Ba2RhIrN2 [P-3m1] by hybrid DFT (HSE06) → Heyd–Scuseria–Ernzerhof (HSE06) bulk modulus B 68 GPa, HSE06 shear modulus G 28 GPa, HSE06 Young's modulus 74 GPa
pyrite-type SiP2 by DFT (r2SCAN) → K0 120 GPa [observed: SiP2 (phase not stated): bulk modulus = 128.4 GPa (298 K)]
LiMn2AgAs2 [P4_222, #93] by DFT (r2SCAN) → E_form -0.44 eV per atom
ordered Hf0.75Ti0.25C [Pm-3m, #221] by PET-OMAD-S (machine-learned potential) → Voigt–Reuss–Hill shear modulus 158.2 GPa, Young's modulus E in the Hill approximation 387.5 GPa, max. Γ phonon freq. (computed cell) 592.8 cm-1, ΔE_mix vs. Fm-3m TiC and Fm-3m HfC 44.54 meV per atom, Voigt-Reuss-Hill Poisson ratio ν_VRH 0.225, vL (polycrystal) 6.318 km/s
Li2CaPbO4 [I-42m] by DFT (PBEsol) → E_form -1.87 eV per atom
VBrCl [I4_1md, #109] by r²SCAN+U → ρ_calc 3.75 g cm⁻³, ΔE vs. competing phases 10 meV per atom
BaBe4Si3 [P4/mmm] by DFT (r2SCAN) → cell volume per atom 16.7 Å3/atom
TiAgAl2 [P-6m2, #187] by DFT (PBEsol) → a-axis length 2.886 Å, cell length c 8.904 Å, ρ_calc 5.421 g cm⁻³, nearest-neighbor distance averaged over all atoms 2.776 Å
RbCo(SeO4)2 [P-3] by r²SCAN+U (remark: the magnetic order is undecided) → net magnetic moment μ 0.33 μB/atom
KRhSnBr6 [R3] by vdW-DF-cx → E_form -0.85 eV per atom
SrCuNpN3 [Cmcm, #63] by DFT (r2SCAN) → ρ_calc 8.21 g cm⁻³, cohesive energy Ec 5.03 eV per atom
CaCu2P2 [I4/mmm, #139], element: Cu by PBEsol, harmonic → lowest Γ-point optical phonon frequency (PBEsol, negative if imaginary) -53 cm-1, ω_max(Γ) (PBEsol, no NAC) 373 cm-1, min ωph(q) over cell-doubling q (PBEsol, < 0 if imaginary) 33 cm-1, largest imaginary phonon frequency from PBEsol (shown as negative, 0 if none) -53 cm-1, ω_max (PBEsol phonons) 373 cm-1
ThBeSiC2 [P3m1, #156], wavelength: 633, thickness: 10 by r²SCAN, from the optical spectrum → free-carrier plasma energy 3.91 eV
HfSnO4 [Pmma, #51] by DFT (PBE) → E_form -2.21 eV per atom
cotunnite-type ZrO2 [Pnma, #62] by hybrid DFT (HSE06) → theoretical Eg^dir 4.49 eV, ρ_calc 6.82 g cm⁻³, ΔE vs. competing phases 112 meV per atom [observed: ZrO2 (monoclinic, P21/c): smallest direct gap = 5.3 eV (electron energy loss spectroscopy), density = 5.65 g/cm³]
MnFeCo2As2 [P2_1/m, #11] by DFT (PBE) → E_form -0.19 eV per atom
Zr6CN5 [Cmmm, #65] by DFT (PBEsol) → theoretical band gap 0.00 eV
ordered Hf0.5Zr0.5GeO4 [C2, #5], neutral oxygen vacancy (V_O) (site 2 of 2), 24-atom cell, from the pure elements by DFT (PBEsol) (remark: doubtful: it relaxed to a cell whose proportions differ from the given one's by over 8%) → E_f 4.09 eV
TiMoC2 [P6_3/mmc, #194] by DFT (r2SCAN) → net magnetic moment μ 0.00 μB/atom
LiAlBr4 [I-4, #82], gap: HSE06 by the Bethe-Salpeter equation (on r²SCAN's bands) → BSE binding energy of the lowest singlet exciton 1.491 eV, first bright exciton energy above S1 0.000 meV, total oscillator strength f_tot of the first bright exciton 0.16 per nm³, first bright exciton's oscillator strength in its most strongly absorbed polarisation 0.2 per nm³, ΔEST 352.6 meV
ordered Cd0.25Hg0.25Zn0.5S [P3m1, #156], 1 + 1 superlattice by PET-MAD-S 1.6+D3(BJ) (machine-learned potential) → Voigt–Reuss–Hill shear modulus 20.25 GPa, Young's modulus E in the Hill approximation 55.14 GPa, C11 89.96 GPa, C12 51.08 GPa, C13 48.55 GPa, C33 125.0 GPa
cubic InP [F-43m, #216], -1.5% uniaxial strain along [111], other dimensions held by PET-MAD-S 1.6 (machine-learned potential) → E_strain 2.122 meV per atom, uniaxial stress (tension positive) -1.796 GPa
Tl2HfS3 [P2_1/m, #11] by r²SCAN+rVV10 → cell volume per atom 25.1 Å3/atom
Cu3NbS4 [I-42m, #121] by r²SCAN+rVV10 → exfoliation energy (E_exf) 20.9 meV Å⁻²